Simulation summary

Q: What does r2SCAN+rVV10 shifted to the HSE06 gap give for CuCd₂GaSe₄ (No. 121)?
A: The refractive index at 589 nm (E ⊥ c) is 2.89 and the refractive index n in the crystallographic c direction at λ = 589 nm is 2.80.

Task: estimate the r2SCAN, quasi-harmonic to first order result for SrRuO4 (I41/a).
Answer: average linear CTE at 300 K (r2SCAN) 8.9 10⁻⁶/K, r2SCAN average linear TEC in the range 300–1000 K 9.9 10⁻⁶/K, average Grüneisen parameter at 300 K (r2SCAN) 0.84 and r2SCAN thermal pressure coefficient at 300 K 1.88 MPa/K

Task: estimate the r2SCAN+rVV10 shifted to the HSE06 gap result for C₁₂H₁₇NO₂S₄ (No. 2).
Answer: refractive index n at 51° from [100] (λ = 589 nm) 1.74, index of refraction at 31° to the b-axis for a wavelength of 589 nm 1.85 and refractive index n at 45° from [100] (λ = 589 nm) 1.92

As measured, Zr (P63/mmc) has a bulk modulus of 89.8 GPa (hcp, polycrystal, 298 K).
Q: What does PBE0 give for α-Zr (No. 194)?
A: The bulk modulus K is 100 GPa.

Q: What does DFT (r2SCAN) give for Li₃AgCl₄ (No. 31)?
A: The splitting of the top two valence bands is 0.00 eV.

Q: What does DFT (r2SCAN) give for La₃Cu₂Al₂ (No. 71)?
A: The La 5d partial density of states at the Fermi level per eV per La atom is 0.90, the La 4f partial density of states at the Fermi level per eV per La atom is 0.088, the Cu 3d partial density of states at the Fermi level per eV per Cu atom is 0.088 and the Al 3p partial density of states at the Fermi level per eV per Al atom is 0.58.

Q: What does DFT (r2SCAN) give for LiPF6 (R-3)?
A: The Frohlich constant for electrons is 4.11, the e⁻ polaron binding energy is 314 meV, the electron effective mass including polaronic renormalisation is 2.1 m_e and the mean longitudinal optical phonon energy is 72 meV.

Task: estimate the Meep, on r2SCAN result for Sc₄Ir₇As₆ (No. 229).
Answer: wire-grid polarizer extinction ratio at 365 nm 45.8 dB and optical transmission through the wire-grid polarizer (WGP) at 365 nm 61 %

As measured, BaPd(IO3)4 (P1) has a volume of 16.60 Å³/atom (293 K, diffraction).
Task: estimate the r2SCAN0 result for BaPd(IO₃)₄ (No. 1).
Answer: atomic volume 16.7 A^3/atom

Q: What does DFT (r2SCAN) give for La₂CoGaC (No. 123)?
A: The magnetic moment per atom is 0.00 μB/atom.

Measurements on TlS (I4/mcm) find a band gap of 0.94 eV (thermal gap from electrical transport).
Task: estimate the G0W0 with spin-orbit coupling result for tetragonal TlS (No. 140).
Answer: theoretical band gap E_g 1.33 eV

Task: estimate the hybrid DFT (HSE06) result for the (010) surface of Y2S3 (Pnma) (5.7 Å film).
Answer: surface ionization potential (IP) 6.32 eV